Values from experiment

Researchers measured CsCl (CsCl type, Pm-3m, Z = 1, from d-spacing of (100), powder X-ray diffraction) and found that its unit cell volume is 69.93 Å³.
When MnU6 (tI28, I4/mcm, Z = 4) is measured, the unit cell volume is 554.8 Å³.
Researchers measured CuSiO2(OH)2 (dioptase (phenacite type), R-3, hexagonal axes, 144 atoms per cell) and found that its unit cell volume is 1442 Å³.
When Ca3N2 (α, anti-α-Mn2O3 type, Ia-3, Z = 16, powder, Debye-Scherrer X-ray diffraction) is measured, the unit cell volume is 1510 Å³.
Researchers measured SiO2 (high quartz (hexagonal), P6222, 9 atoms per cell, high-temperature form) and found that its unit cell volume is 118.9 Å³.
When Th6Mn23 (Fm-3m, 116 atoms per cell, back-reflection X-ray powder camera) is measured, the unit cell volume is 1964 Å³.
Researchers measured Th3P4 (Th3P4 type, I-43d, 28 atoms per cell) and found that its unit cell volume is 640.1 Å³.
When MoB2 (R-3m, hexagonal axes, Z = 6, powder, 300 K, X-ray diffraction) is measured, the unit cell volume is 163.7 Å³.